Computed values

We ran DFT-PBEsol on CoCu (Cmmm, orthorhombic) (at 2 GPa) and found that its cell volume per atom is 11 Å^3/atom. When RbNbOI4 (C2) is calculated with r2SCAN+rVV10, the cell volume per atom is 34 Å^3/atom. We ran r2SCAN+rVV10 on KAuTe (P63/mmc) and found that its cell volume per atom is 30 Å^3/atom. In experiments on KAuTe (P63/mmc), the volume is 30.36 Å³/atom (diffraction). We ran DFT-r2SCAN on BaGa₄O₇ (Pmn2₁, orthorhombic) and found that its cell volume per atom is 14 Å^3/atom. When C14H9ClN4O5S (P-1) is calculated with r2SCAN+rVV10, the cell volume per atom is 11 Å^3/atom. When AcAgHP (P4/nmm, tetragonal) is calculated with DFT-r2SCAN, the cell volume per atom is 19 Å^3/atom. When Zr7C6 (C2/m) is calculated with DFT-r2SCAN, the cell volume per atom is 14 Å^3/atom. We ran r2SCAN+rVV10 on Nb4P3N (R-3m) and found that its cell volume per atom is 15 Å^3/atom. We ran DFT-r2SCAN on Al₃BN₂P₂ (Pm, monoclinic) and found that its cell volume per atom is 13 Å^3/atom. When GaAl3AsSb3 (P3m1) is calculated with PET-OMAD-S (machine-learned potential), the cell volume per atom is 28 Å^3/atom. We ran DFT-HSE06 on AgBCo₂O₄ (I-42m, tetragonal) (remark: not the ground state) and found that its cell volume per atom is 10 Å^3/atom. We ran r2SCAN+rVV10 on C₁₂H₁₅NO₅ (P2₁, monoclinic) and found that its cell volume per atom is 8 Å^3/atom. When Ag₃CeCs₂F₁₂ (C2, monoclinic) is calculated with DFT-r2SCAN, the cell volume per atom is 21 Å^3/atom. We ran DFT-r2SCAN on HgS₂Zr (R-3m, rhombohedral) and found that its cell volume per atom is 26 Å^3/atom. When C₂Cr₂MoNb (P4mm, tetragonal) is calculated with PET-OMat-S (machine-learned potential), the cell volume per atom is 11 Å^3/atom. When La₂Sn₂O₇ (lanthanum stannate) (Fd-3m, cubic) is calculated with DFT-r2SCAN, the cell volume per atom is 14 Å^3/atom. We ran DFT-r2SCAN on AsSY (Pnma, orthorhombic) and found that its cell volume per atom is 21 Å^3/atom. We ran DFT-r2SCAN on Cu6In (P63/m) and found that its cell volume per atom is 13 Å^3/atom. We ran PET-MAD-S 1.6+D3(BJ) (machine-learned potential) on laitakarite (Bi₄Se₃) (R-3m, rhombohedral) (uniaxial [11-20] strain of -1.2%) and found that its cell volume per atom is 31 Å^3/atom. When unstrained Bi4Se3 (R-3m) is measured, the volume is 30.08 Å³/atom (diffraction). When Li4ZnNpO6 (C2) is calculated with DFT-r2SCAN, the cell volume per atom is 10 Å^3/atom. When C₂MoSi (R3m, rhombohedral) is calculated with DFT-r2SCAN, the cell volume per atom is 10 Å^3/atom. When Na₂O₆SeSi (R3, rhombohedral) (+2.25% equibiaxial strain in (11-20)) is calculated with r2SCAN0, the cell volume per atom is 11 Å^3/atom. When delafossite AgAlO2 (R-3m) (+1% biaxial strain in the (0001) plane) is calculated with LAK, the cell volume per atom is 12 Å^3/atom. In the lab, unstrained AgAlO2 (P63/mmc) shows a volume of 11.09 Å³/atom (diffraction). When CaC2 (I4/mmm) (+1.5% biaxial strain in the (001) plane) is calculated with SevenNet-0+D3(BJ) (machine-learned potential), the cell volume per atom is 16 Å^3/atom. Experimentally, unstrained CaC2 (P-1) has a volume of 16.32 Å³/atom (diffraction). We ran DFT-r2SCAN on Ag₄CaY₃ (P4/mmm, tetragonal) and found that its cell volume per atom is 24 Å^3/atom. When AlIr₂VY (I-4m2, tetragonal) is calculated with DFT-r2SCAN, the cell volume per atom is 18 Å^3/atom. When Mg2SiO4 (Cmc21) (at 5 GPa) is calculated with DFT-HSE06, the cell volume per atom is 8 Å^3/atom. In experiments on Mg2SiO4 (Pnma) at ambient pressure, the volume is 10.37 Å³/atom (295 K, diffraction). When CsRbH2Cl4 (I422) is calculated with SevenNet-0 (machine-learned potential), the cell volume per atom is 30 Å^3/atom. When Ga4AlBAs6 (P3m1) (+1% biaxial strain in the (11-20) plane) is calculated with vdW-DF2, the cell volume per atom is 24 Å^3/atom. We ran DFT (LDA) on Ge3C (C2/m) and found that its cell volume per atom is 16 Å^3/atom. When CuS (F-43m) is calculated with DFT-r2SCAN, the cell volume per atom is 17 Å^3/atom. When CuS (P63/mmc) is measured, the volume is 16.97 Å³/atom (diffraction). We ran TM on CaPbS₂ (R-3m, rhombohedral) and found that its cell volume per atom is 25 Å^3/atom.